Task: estimate the PET-OMAD-S (machine-learned potential) result for Ca2AuN (R3m).
Answer: lowest optical phonon at the zone centre (negative if imaginary) 80.02 cm⁻¹

Task: estimate the r2SCAN+rVV10 result for P4/nmm PbClF(001) on I41/amd BaCu2O2(001).
Answer: work of separation 0.612 J/m², shortest distance across 2.21 Å and interface dipole 1.04 eV

Q: What does r2SCAN give for ZnAu2Nb5 (P4/mmm)?
A: The volume is 17.5 Å³/atom.

Task: estimate the r2SCAN+rVV10 result for Si0.52Al0.29Zr0.1B0.09O1.41N0.27 glass (remark: a learned potential made the glass).
Answer: electronic dielectric constant 2.91 and static dielectric constant 7.32

Q: What does AM05 give for BaMgF4 (Cmc21)?
A: The elastic constant C33 is 92.9 GPa, the elastic constant C44 is 19.9 GPa and the elastic constant C66 is 29.3 GPa.

Q: What does r2SCAN shifted to the HSE06 gap give for Cu2S3O12 (R-3)?
A: The refractive index at 589 nm (across c) is 3.09 and the refractive index at 589 nm (along c) is 2.16.

Q: What does rVV10 give for caesium silver bismuth bromide double perovskite?
A: The elastic constant C33 is 46.3 GPa, the elastic constant C44 is 6.8 GPa and the elastic constant C66 is 6.8 GPa.
Measurements on it find a C44 of 10.1 GPa (single crystal, 293 K, Brillouin light scattering).

Q: What does r2SCAN+U give for ULi2Br6 (C2/m)?
A: The rms displacement at 298 K (Br, a) is 0.185 Å, the rms displacement at 298 K (Br, b) is 0.181 Å and the rms displacement at 298 K (Br, c) is 0.166 Å.

Task: estimate the r2SCAN+rVV10 result for NdCsS2 (P6_3/mmc) (absolute temperature 300 K).
Answer: lattice thermal conductivity (a) 4.1 W/(m K), lattice thermal conductivity (b) 4.1 W/(m K) and lattice thermal conductivity (c) 2.3 W/(m K)

Q: What does r2SCAN give for Pd5Mn2Mg (I4/mmm)?
A: The states at the Fermi level per eV per atom of its element (Mn 3d) is 0.15 and the states at the Fermi level per eV per atom of its element (Pd 4d) is 0.13.

Q: What does r2SCAN give for FeVNb2 (P4/mmm)?
A: The quadrupole coupling size (V) is 3.27 MHz, the highest NQR line (V) is 0.700 MHz, the field gradient Vzz (Fe) is -2.82 ×10²¹ V/m² and the field gradient's asymmetry (Fe) is 0.00.

Task: estimate the r2SCAN result for GaPdLiF6 (P-31c).
Answer: mean Bader basin volume (Li) 2.8 Å³, mean Bader basin volume (Pd) 14.8 Å³, mean Bader basin volume (Ga) 6.4 Å³ and mean Bader basin volume (F) 13.0 Å³

Task: estimate the r2SCAN result for IrLaF6 (P-31c).
Answer: electron mass (in the ab plane) 11 m_e and electron mass (along c) 6.5 m_e

Task: estimate the r2SCAN+rVV10 result for Ta2Rb4S11 (Pca2_1).
Answer: electrons per atom (filled shells, Rb 4p) 6.0, band centre from the valence band top (filled shells, Rb 4p) -10.39 eV, electrons per atom (filled shells, Ta 5d) 3.7, electrons per atom (filled shells, S 3p) 4.5 and band centre from the valence band top (filled shells, S 3p) -2.66 eV

Q: What does r2SCAN give for Ag2CuY3 (P4/mmm)?
A: The mean Bader basin volume (Y) is 17.1 Å³, the mean Bader basin volume (Cu) is 26.0 Å³ and the mean Bader basin volume (Ag) is 29.8 Å³.

Task: estimate the r2SCAN+U result for Pu2Br4F (R-3m).
Answer: mean Bader basin volume (Pu) 22.9 Å³, mean Bader basin volume (Br) 35.4 Å³ and mean Bader basin volume (F) 14.7 Å³